Calculated properties

| formula | space group | system | functional | remark | result | observed |
|---|---|---|---|---|---|---|
| Ca1 Pt2 Ti1 Y1 | I-4m2, tetragonal | - | HSE06 | - | C<sub>33</sub> 129.0 GPa; C<sub>44</sub> 21.10 GPa; isotropic Poisson ratio (VRH) 0.388; aggregate compressional wave velocity V<sub>P</sub> 3.943 km/s; shear sound speed (polycrystalline) 1.688 km/s; Debye temperature derived from elastic moduli 199.9 K | - |
| Ga1 K6 Na3 Sb4 | P6<sub>3</sub>/mmc, hexagonal | point defect K<sub>Na</sub>, in the growth that favours it most | r2SCAN+rVV10 with HSE06 band edges | - | energy of defect formation with the Fermi level at the gap centre 0.03 eV | - |
| 2H-molybdenum disulfide | - | point defect Bi<sub>S</sub> | r2SCAN+rVV10 with HSE06 band edges | - | (1−/0) charge transition level above the VBM 0.33 eV; (1−/0) charge transition level below the CBM 1.15 eV | - |
| ZrS<sub>3</sub> (zirconium trisulfide) | P2<sub>1</sub>/m, monoclinic | - | HSE06+D3(BJ) | doubtful: it includes the strain energy of another functional's geometry | E<sub>form</sub> -1.54 eV/atom | formation enthalpy = -619.8 kJ/mol (powder, assessed value from Chemical Thermodynamics of Zirconium) |
| Mg6 Pd1 Zn5 | P2/m, monoclinic | - | r2SCAN | - | density of states at the Fermi level 0.28 per eV per atom | - |
| K2 O11 Ta4 | R-3c, rhombohedral | - | an optimally tuned hybrid (PBE-based) | - | SR exact-exchange weight from optimal tuning 23.7 %; spatial spread of the Wannier orbital on which the hybrid functional is tuned 1.16 Å² | - |
| Mn1 O8 Pb1 S2 | P4<sub>3</sub>2<sub>1</sub>2, tetragonal | - | r2SCAN+U | - | m*<sub>h</sub>,∥c 1.6 m₀ | - |
| K2 Li2 Np1 Te4 | C2/m, monoclinic | - | r2SCAN+rVV10 | - | atomisation energy per atom 3.47 eV/atom; crystallographic density D<sub>x</sub> 4.90 g cm⁻³; DFT+SOC formation energy -1.238 eV/atom | - |
| Ag1 Au2 Ta1 Te4 | P-42m, tetragonal | - | r2SCAN+rVV10 | - | crystallographic density D<sub>x</sub> 8.07 g cm⁻³; ΔE vs. competing phases 9 meV atom⁻¹; atomisation energy per atom 3.80 eV/atom | - |
| Cu1 Gd1 Ra1 S3 | Cmcm, orthorhombic | - | r2SCAN | - | EFG V<sub>zz</sub> (Ra) -9.05 ×10²¹ V/m²; Ra quadrupolar asymmetry parameter η<sub>Q</sub> 0.77; EFG V<sub>zz</sub> (Gd) 4.34 ×10²¹ V/m²; Gd quadrupolar asymmetry parameter η<sub>Q</sub> 0.29; magnitude of C<sub>Q</sub>(Gd) 133 MHz; highest ν<sub>NQR</sub>(Gd) 67.5 MHz | - |
| O3 Ti1 V1 | P1, triclinic | - | r2SCAN+U | - | Bader volume averaged over Ti sites 7.1 Å3; Bader volume averaged over V sites 9.1 Å3; Bader volume averaged over O sites 12.0 Å3 | - |
| Ag2 Al2 Au5 | C2/m, monoclinic | - | r2SCAN | - | real part of the relative permittivity at 633 nm -18; imaginary part of the relative permittivity at 633 nm 15 | - |
| C<sub>20</sub>H<sub>25</sub>NO<sub>5</sub> | P1, triclinic | - | r2SCAN+rVV10 | - | hole effective mass at 5° from the c axis 5.9 m₀; effective mass of holes at 15° to the a-axis 24 m₀ | - |
| Ag1 Al1 Cu1 Mg1 | F-43m, cubic | - | r2SCAN | - | shear modulus G 42.6 GPa; modulus of elasticity in tension 112 GPa; ν 0.31; crystallographic density D<sub>x</sub> 6.01 g cm⁻³; B 98.1 GPa; universal anisotropy factor A<sub>U</sub> 2.1 | - |
| ZnGaAlO4 | Imma | - | G0W0 with the Bethe-Salpeter equation (from r2SCAN) | estimated for the indirect exciton, with the direct one at 5.77 eV | theoretical optical energy gap from BSE on top of G0W0 5.65 eV | - |
| LaZrZnCd | I4/mmm | - | HSE06 | - | electronic density of states near the Fermi level (within about 0.2 eV) 0.684 states/eV per atom | - |
| Cd2 Pb3 S5 | I4/mmm, tetragonal | - | PBEsol | - | electron effective mass m* 0.24 m₀ | - |
| Co4 Ni1 Zr1 | F-43m, cubic | - | r2SCAN | - | intensity reflection coefficient at 450 nm 62 %; intensity reflection coefficient at 550 nm 57 %; intensity reflection coefficient at 633 nm 58 %; intensity reflection coefficient at 650 nm 58 % | - |
| Ba2 N1 O3 Ta1 | Cmcm, orthorhombic | - | r2SCAN with spin–orbit coupling | - | σ/τ (undoped, 900 K) 0.0025 ×10¹⁸ per Ω m s | - |
| Hf3 O16 Si4 Ti1 | P-4m2, tetragonal | - | r2SCAN | - | hole self-trapping energy 0.37 eV; self-trapped hole level depth 1.33 eV | - |
| Ba2 Eu2 O8 Pt1 Zn1 | Pnma, orthorhombic | - | r2SCAN | - | N<sub>v</sub> at 300 K 5.8e+20 cm⁻³; VB1–VB2 splitting in the spin channel of the VBM 0.00 eV; absolute energy difference between the majority- and minority-spin VBMs 0.14 eV | - |
| Al4 Y1 Zr2 | I4/mmm, tetragonal | - | r2SCAN | - | crystallographic density D<sub>x</sub> 4.370 g cm⁻³; mean NN distance 2.814 angstrom; lattice parameter a 7.054 angstrom; length of lattice vector c 5.792 angstrom; average nearest-neighbor distance at the 10-coordinate Zr site 2.933 angstrom | - |
| InNb4Te4Se4 | R3m | - | r2SCAN+rVV10 | - | volume 26.4 A^3/atom | - |
| MgGaTi6N8 | P4mm | no spin | r2SCAN | - | E<sub>form</sub> -1.61 eV/atom | - |